First-principles data

HSE06 hybrid DFT run on tin (space group Pm-3m) finished: volume = 28.4 Å³ per atom [measured: Sn (I41/amd): volume 27.06 Å³/atom (298 K, diffraction)]
MACE-MPA-0 (a learned potential that was trained on PBE), at its own relaxed structure and not DFT's run on rock-salt NaF (space group Fm-3m) finished: volume = 13.3 Å³ per atom [measured: volume 12.49 Å³/atom (341 K, diffraction)]
DFT-LDA run on MgZn2O3 (space group P3m1), +3% biaxial strain in the (0001) plane finished: energy relative to the unstrained cell = 16.98 meV/atom, mean in-plane stress, positive in tension = 7.850 GPa
r2SCAN with HSE06 band edges run on SrCaSn (space group Pnma), calcium-on-strontium antisite defect, in the growth that favours it most finished: formation energy with Fermi level in mid gap = 0.06 eV
r2SCAN meta-GGA run on Ca2Ir2Zn3Sn (space group Cm) finished: states at the Fermi level = 0.50 per eV per atom
spin-polarised G0W0@r2SCAN run on KMn4F12 (space group R-3), start: r²SCAN finished: margin from the conduction edge up to the lowest empty d level by G0W0 from r2SCAN = 0.00 eV
SevenNet-0 (machine-learned potential) run on BaCuZnAl (space group R3m) finished: lowest optical phonon at the zone centre (negative if imaginary) = 60.38 cm⁻¹
r2SCAN+rVV10 shifted to the HSE06 gap run on AgBr5 (space group P21/m) finished: refractive index at 589 nm (at 47° from c) = 1.76, refractive index at 589 nm (at 33° from a) = 3.01, refractive index at 589 nm (along b) = 3.20
r2SCAN meta-GGA run on RuRhCuGe (space group F-43m) (remark: metallic, and in good metals electrons carry most of the heat) finished: bulk over shear modulus = 2.46, longitudinal sound speed = 5.78 km/s, transverse sound speed = 2.97 km/s, mean sound speed = 3.32 km/s, Debye temperature = 420 K, minimum lattice thermal conductivity = 1.2 W/(m K)
HSE06 + SOC run on Nb2Co2GaBi (space group I-42d) finished: undoped carriers of each sign (600 K) = 8.1e+14 per cm³, undoped carriers of each sign (900 K) = 1.4e+17 per cm³
r2SCAN meta-GGA run on Ca2ZnIn5 (space group I4/mmm) finished: interband ε2 (3 eV) = 4.2, interband ε2 (5 eV) = 4.8
r2SCAN meta-GGA run on Ag2Zn2O5 (space group P-3m1) finished: largest atomic moment = 0.59 μB, magnetisation = 0.00 T, size of the spin polarisation at Fermi level = 0.00 %, lead of parallel spins over the best other order = -66 meV per magnetic atom
PBEsol+D3 run on MgZn2SSe2 (space group I-4m2) finished: computed band gap = 2.05 eV
r2SCAN+U and HSE06 run on Mg2SnVO6 (space group P1) (remark: signs depend on the cell's orientation) finished: piezoelectric stress coefficient (e11) = 0.57 C/m², piezoelectric stress coefficient (e12) = 0.67 C/m², piezoelectric stress coefficient (e13) = 0.44 C/m², piezoelectric stress coefficient (e14) = -0.35 C/m², piezoelectric stress coefficient (e15) = 0.89 C/m², piezoelectric stress coefficient (e16) = -0.65 C/m²
r2SCAN+rVV10 with HSE06 band edges run on P4/nmm LaCuOSe(102) on P-3m1 CaMg2Sb2(0001) finished: valence offset (film less substrate) = -0.833 eV, conduction offset (film less substrate) = 0.616 eV
r2SCAN meta-GGA run on NiBe5 (space group F-43m) finished: formation energy = -0.24 eV per atom
GGA-PBEsol run on Al3As2Sb (space group P-3m1) (remark: without LO-TO splitting) finished: highest zone-center phonon frequency = 312 cm⁻¹
GGA-PBEsol run on ZrAl2Si (space group Cmcm) finished: resistivity at 300 K = 29.1 μΩ cm
r2SCAN meta-GGA run on Ba4Nb2WO12 (space group R3m) finished: computed band gap = 3.21 eV
r2SCAN+rVV10 run on interface between Ti(0001) and NiSi2(110) (fluorite type) finished: spacing = 2.07 Å
GGA-PBEsol run on ordered Ta0.2Nb0.8 (space group C2/m) (remark: without LO-TO splitting) finished: highest zone-center phonon frequency = 193 cm⁻¹
r2SCAN with HSE06 band edges run on film of Ca5Ge3 on SiGe(110) finished: electron barrier = 0.837 eV, hole barrier = 0.197 eV
r2SCAN+U run on LaCo2AlO5 (space group Cc) finished: formation energy = -2.52 eV per atom
MS2 run on NaCl-type cadmium selenide finished: volume = 22.7 Å³ per atom [measured: CdSe (P63mc): volume 28.05 Å³/atom (diffraction)]